r2SCAN+U gives NbCoCa2O6 (P2_1/c) a bulk modulus of 192 GPa.
r2SCAN predicts that Sn3SrSe4 (Pm) has a bulk modulus of 25 GPa.
LDA gives AgScSe2 (P-42_1m) a bulk modulus of 75 GPa.
r2SCAN+rVV10 gives SrSiN2 (P2_1/c) a bulk modulus of 114 GPa.
PBEsol gives TaOBr3 (P21/m) a bulk modulus of 12 GPa.
r2SCAN predicts that Sr4N2Se (Cmcm) has a bulk modulus of 54 GPa.
PBEsol gives CaFr4P2 (R-3m) a bulk modulus of 12 GPa.
PET-OMat-S (machine-learned potential) gives L12 SnNi3 a bulk modulus of 163 GPa.
r2SCAN gives Sr2InGa4Al3 (P-4m2) a bulk modulus of 56 GPa.
r2SCAN+U gives CuVP2O8 (P2_1/m) a bulk modulus of 55 GPa.
r2SCAN gives gamma-LiFeO2 (I41/amd) a bulk modulus of 139 GPa. As measured, LiFeO2 (disordered rock salt, Fm-3m) has a bulk modulus of 152.8 GPa (300 K, synchrotron powder XRD).
r2SCAN predicts that Ti2B2N (R-3m) has a bulk modulus of 270 GPa.
r2SCAN+rVV10 gives K4BeAs2 (R-3m) a bulk modulus of 18 GPa.
r2SCAN predicts that gallium vanadate (GaVO4) (Cmcm) has a bulk modulus of 112 GPa.
r2SCAN gives KHoBeF6 (P21/m) a bulk modulus of 55 GPa.
r2SCAN gives Cu2SnSeS2 (Cmc21) a bulk modulus of 69 GPa.
r2SCAN predicts that Hg3Pd20P6 (Fm-3m) has a bulk modulus of 164 GPa.
r2SCAN gives MnMo2WB4 (Amm2) a bulk modulus of 292 GPa.
r2SCAN+rVV10 predicts that α-bismuth monoiodide (C2/m) has a bulk modulus of 16 GPa.
r2SCAN+D4 predicts that Hf2CBr2 (P-3m1) has a bulk modulus of 51 GPa.
r2SCAN gives Sc6In2N (Fm-3m) a bulk modulus of 81 GPa.
r2SCAN predicts that Cu3LuBa2O6 (P4/mmm) has a bulk modulus of 107 GPa.
PET-OMat-S (machine-learned potential) predicts that NiCa2I (P2_1/m) has a bulk modulus of 26 GPa.
r2SCAN predicts that Sc2Co2Zn (C2/c) has a bulk modulus of 101 GPa.